| Crystal | Symmetry | System | Theory | Result | expt. |
|---|---|---|---|---|---|
| Cu2CoZr | Fmmm, orthorhombic | - | SevenNet-l3i5 (machine-learned potential) | GH 28.88 GPa; Young's modulus (Voigt–Reuss–Hill average) 81.40 GPa; second-order elastic constant C11 161.7 GPa; second-order elastic constant C12 155.2 GPa; second-order elastic constant C13 121.7 GPa; second-order elastic constant C33 229.7 GPa | - |
| Y2H2FBr3 | P3m1, trigonal | - | PET-MAD-S 1.6+D3(BJ) (machine-learned potential) | GH 22.16 GPa; Young's modulus (Voigt–Reuss–Hill average) 54.91 GPa; second-order elastic constant C11 126.6 GPa; second-order elastic constant C12 34.07 GPa; second-order elastic constant C13 7.99 GPa; second-order elastic constant C33 33.90 GPa | - |
| SrHOBr | P6_3mc, hexagonal | - | MACE-MPA-0 (machine-learned potential) | GH 14.54 GPa; Young's modulus (Voigt–Reuss–Hill average) 38.29 GPa; second-order elastic constant C11 62.82 GPa; second-order elastic constant C12 25.40 GPa; second-order elastic constant C13 20.64 GPa; second-order elastic constant C33 55.94 GPa | - |
| NaAuI6 | P-1 | - | r2SCAN meta-GGA | GH 3.46 GPa; Young's modulus (Voigt–Reuss–Hill average) 8.83 GPa; ν (Hill average) 0.276; longitudinal sound velocity vl (polycrystalline) 1.575 km/s; shear sound speed (polycrystalline) 0.876 km/s | - |
| BiCdRbBr6 | P312, trigonal | on the lattice of CsCdBiBr6 | r2SCAN meta-GGA | GH 3.93 GPa; Young's modulus (Voigt–Reuss–Hill average) 10.22 GPa; second-order elastic constant C11 20.15 GPa; second-order elastic constant C12 9.05 GPa; second-order elastic constant C13 5.01 GPa | - |
| LiI | P6_3/mmc, hexagonal | - | PBEsol+D3(BJ) | GH 17.21 GPa; Young's modulus (Voigt–Reuss–Hill average) 42.73 GPa; ν (Hill average) 0.242; longitudinal sound velocity vl (polycrystalline) 3.310 km/s; shear sound speed (polycrystalline) 1.931 km/s | LiI (Fm-3m): longitudinal speed of sound = 2.846 km/s (isotropic speed); LiI (NaCl structure, Fm-3m): Young's modulus = 27.45 GPa (polycrystal, 298 K, Voigt-Reuss-Hill average of single-crystal constants, from single-crystal elastic constants), Poisson's ratio = 0.262 (polycrystal, 298 K, Voigt-Reuss-Hill average of single-crystal constants, from single-crystal elastic constants), transverse speed of sound = 1.609 km/s (polycrystal, derived from elastic constants and density, VRH average); LiI (rock salt, Fm-3m): shear modulus = 10.89 GPa (single crystal, 295 K, Hill average of single-crystal constants, ultrasonic pulse) |
| MgSi2O5 | Cmcm, orthorhombic | - | SevenNet-l3i5 (machine-learned potential) | GH 81.57 GPa; Young's modulus (Voigt–Reuss–Hill average) 208.9 GPa; ν (Hill average) 0.280; longitudinal sound velocity vl (polycrystalline) 8.859 km/s; shear sound speed (polycrystalline) 4.895 km/s; elastic-constant Debye temperature TD 759.2 K | - |
| Ag3Cu3Pt2 | R-3m, rhombohedral | 1 + 1 superlattice | PET-OMat-S (machine-learned potential) | GH 43.83 GPa; Young's modulus (Voigt–Reuss–Hill average) 119.0 GPa; ν (Hill average) 0.357; longitudinal sound velocity vl (polycrystalline) 3.980 km/s; shear sound speed (polycrystalline) 1.875 km/s; elastic-constant Debye temperature TD 254.4 K | - |
| Hg3S2Te | R3m, rhombohedral | - | PET-OMAD-S (machine-learned potential) | GH 11.82 GPa; Young's modulus (Voigt–Reuss–Hill average) 32.82 GPa; second-order elastic constant C11 63.78 GPa; second-order elastic constant C12 41.29 GPa; second-order elastic constant C13 37.88 GPa; second-order elastic constant C33 83.94 GPa | - |
| Al8Ga4PtCuY2 | I4/mmm, tetragonal | - | SevenNet-l3i5 (machine-learned potential) | GH 20.83 GPa; Young's modulus (Voigt–Reuss–Hill average) 58.19 GPa; second-order elastic constant C11 120.8 GPa; second-order elastic constant C12 75.41 GPa; second-order elastic constant C13 82.78 GPa; second-order elastic constant C33 123.6 GPa | - |
| Zn2NaCsAsP | P4mm, tetragonal | 1 + 1 superlattice | PET-OMat-S (machine-learned potential) | GH 16.12 GPa; Young's modulus (Voigt–Reuss–Hill average) 39.44 GPa; second-order elastic constant C11 62.83 GPa; second-order elastic constant C12 11.85 GPa; second-order elastic constant C13 10.10 GPa; second-order elastic constant C33 33.41 GPa | - |
| V2MgS4O2 | Cm, monoclinic | - | PET-OMAD-S (machine-learned potential) | GH 12.99 GPa; Young's modulus (Voigt–Reuss–Hill average) 32.23 GPa; max. Γ phonon freq. (computed cell) 771.5 1/cm; ν (Hill average) 0.241; longitudinal sound velocity vl (polycrystalline) 3.676 km/s; shear sound speed (polycrystalline) 2.148 km/s | - |